Computed values

When MnPtGeO6 in P-31c is calculated with r²SCAN+U, the quadrupole coupling size (Ge) is 3.73 MHz, the highest NQR line (Ge) is 0.621 MHz, the field gradient Vzz (O) is -14.8 ×10²¹ V/m², the field gradient's asymmetry (O) is 0.40, the quadrupole coupling size (O) is 9.15 MHz and the highest NQR line (O) is 2.66 MHz.
When InSbSe in Cm is calculated with r²SCAN+rVV10 and r²SCAN, the strongest infrared line is 157 cm-1, the strongest infrared line's intensity is 119 km/mol, the total infrared intensity is 565 km/mol and the highest polar longitudinal frequency is 215 cm-1.
We ran hybrid DFT (HSE06) on Mg$_{2}$Cd$_{2}$S$_{3}$Se in #160 (lattice fixed to that of Mg$_{2}$Zn$_{2}$S$_{3}$Se) and found that its computed band gap is 3.08 eV.
We ran DFT (r2SCAN) on RhPd$_{2}$In$_{4}$ in #139 and found that its elastic constant (C11) is 151 GPa, its elastic constant (C12) is 108 GPa, its elastic constant (C13) is 107 GPa, its elastic constant (C33) is 147 GPa, its elastic constant (C44) is 58.0 GPa and its elastic constant (C66) is 51.8 GPa.
We ran DFT (r2SCAN) on Th3Au4 in R-3 and found that its interband ε2 (0.5 eV) is 105, its interband ε2 (0.75 eV) is 71, its interband ε2 (1 eV) is 48, its interband ε2 (1.25 eV) is 38, its interband ε2 (1.5 eV) is 28 and its interband ε2 (2 eV) is 17.
We ran DFT-PBEsol on Sc$_{8}$AlInBi$_{2}$N$_{4}$ in #44 ((001)-plane biaxial strain: +3%, cell clamped out of plane) and found that its density of states within about 0.4 eV of the Fermi level is 0.511 states/eV per atom, its energy relative to the unstrained cell is 22.14 meV/atom and its mean in-plane stress, positive in tension is 6.548 GPa.
Measurements on RuAsS (arsenopyrite type, P21/c) find an optical gap of 1.2 eV (298 K, approximate, diffuse reflectance). When RuAsS in #4 is calculated with hybrid DFT (HSE06), the computed band gap is 1.85 eV.
When Mo2NCl8 in P2/c is calculated with r²SCAN+U+rVV10, the electron effective mass is 32.00 m_e.
When Mg$_{4}$PtZn$_{2}$ in #166 is calculated with DFT (r2SCAN), the computed band gap with spin-orbit coupling is 0.00 eV.
Experiment gives RuB2 (Pmmn) a volume of 8.97 Å³/atom (diffraction). We ran r²SCAN+SOC on ReB2-type RuB$_{2}$ and found that its volume is 8.9 Å³/atom.
When BBr2F in P-1 is calculated with DFT (r2SCAN), the magnetic moment is 0.00 μB/atom.
When Li3MnV2Se6 in C2/m is calculated with DFT (r2SCAN), the magnetisation is 0.42 T and the spin polarisation at Fermi level is 100 %.
We ran DFT (r2SCAN) on Zr3Rh2Zn in P4/mmm and found that its electrons per atom (filled shells, Zr 4d) is 3.1, its band centre from the Fermi level (filled shells, Zr 4d) is -2.59 eV, its electrons per atom (filled shells, Rh 4d) is 8.3, its band centre from the Fermi level (filled shells, Rh 4d) is -3.23 eV, its electrons per atom (filled shells, Zn 3d) is 9.9 and its band centre from the Fermi level (filled shells, Zn 3d) is -7.49 eV.
We ran MS2 on a (010)-oriented film of KCNS (around 13 angstroms thick, outermost sulfur swapped out for selenium) and found that its computed band gap is 4.48 eV.
We ran DFT (r2SCAN) on CeCoCd in #63 and found that its field gradient Vzz (Co) is -8.26 ×10²¹ V/m², its field gradient's asymmetry (Co) is 0.46, its quadrupole coupling size (Co) is 83.8 MHz, its highest NQR line (Co) is 17.6 MHz, its field gradient Vzz (Cd) is -11.0 ×10²¹ V/m² and its field gradient's asymmetry (Cd) is 0.05.
When CaZrGe2O7 in C2 is calculated with DFT (r2SCAN), the elastic constant (C11) is 218 GPa, the elastic constant (C12) is 86.1 GPa, the elastic constant (C13) is 103 GPa, the elastic constant (C22) is 172 GPa, the elastic constant (C23) is 111 GPa and the elastic constant (C33) is 202 GPa.
We ran r²SCAN shifted to the HSE06 gap on MgPuN$_{2}$ in #12 and found that its refractive index at 589 nm (at 34° from a) is 3.03, its refractive index at 589 nm (at 11° from c) is 3.12 and its refractive index at 589 nm (along b) is 3.89.
When tetragonal lead titanate (100)/tetragonal BST50(110) [perovskite (100)] is calculated with r²SCAN+rVV10, the work of separation is 2.69 J/m², the shortest distance across is 1.97 Å and the interface dipole is 2.83 eV.
When Ag$_{2}$ScInS$_{4}$ in #17 (superlattice with a 2 + 2 repeat) is calculated with PET-MAD-S 1.6 (machine-learned potential), the volume is 24.4 Å³/atom.
When Ag$_{4}$Au$_{4}$Al in #139 is calculated with DFT (r2SCAN), the elastic constant (C11) is 145 GPa, the elastic constant (C12) is 111 GPa, the elastic constant (C13) is 126 GPa, the elastic constant (C33) is 135 GPa, the elastic constant (C44) is 53.1 GPa and the elastic constant (C66) is 32.9 GPa.
We ran DFT (r2SCAN) on CaIr$_{3}$Ga$_{2}$ in #191 and found that its states at the Fermi level per eV per atom of its element (Ca 3d) is 0.20, its states at the Fermi level per eV per atom of its element (Ir 5d) is 0.76, its states at the Fermi level per eV per atom of its element (Ga 4s) is 0.059 and its states at the Fermi level per eV per atom of its element (Ga 4p) is 0.36.
When Fe$_{3}$Ir$_{3}$Co$_{8}$ in #65 (under uniaxial strain of -3% in the [010] direction) is calculated with DFT (r2SCAN), the density of states within about 0.4 eV of the Fermi level is 0.782 states/eV per atom, the spin polarisation near the Fermi level is -51.09 % and the largest spin moment on one atom is 3.129 μB.
We ran DFT (r2SCAN) on HfZr$_{2}$NiRh$_{2}$Al$_{3}$ in #38 and found that its permittivity at 633 nm (ε1) is 6.3 and its permittivity at 633 nm (ε2) is 26.
We ran DFT (r2SCAN) on LaRu$_{2}$SiAs in #107 and found that its nearest neighbours (Ru–Si) is 2.37 Å, its nearest neighbours (Ru–As) is 2.45 Å and its nearest neighbours (La–As) is 3.27 Å.